According to HSE06, Cs2PbCl6 (#225) ((001) biaxial strain, ε_∥ = +2.4%, ε_⊥ = 0) has a calculated smallest direct gap of 2.623 eV.
When Li3Sb (Fm-3m) is measured, the smallest direct gap is 3.1 eV (film, optical). At the vdW-DF-cx level, cubic Li3Sb (+1% strain along [111], no Poisson relaxation) shows a calculated smallest direct gap of 2.153 eV.
At the HSE06 level, NaScO2 (#141) (at 3 GPa) shows a calculated smallest direct gap of 5.331 eV.
At the LDA level, the (001) CaI2 surface (#58) (t_film = 4.5 Å) shows a calculated smallest direct gap of 3.914 eV.
Experimentally, unstrained CdBr2 (R-3m) has an optical gap of 4.96 eV (lowest exciton absorption band). At the HSE06@PBE level, CdCl2-type CdBr2 (#166) ((0001) biaxial strain, ε = +2.4%) shows a calculated smallest direct gap of 3.665 eV.
According to HSE06@PBE, Li2O (Fm-3m) (+2.4% biaxial strain in the (111) plane) has a calculated smallest direct gap of 6.751 eV.
At the optB88-vdW level, aurivilliusite (Hg2OI) shows a calculated smallest direct gap of 0.955 eV.
According to PBE+D3(BJ), a two-dimensional crystal of Hf2S3Se (#8) (1-layer slab) has a calculated smallest direct gap of 0.900 eV.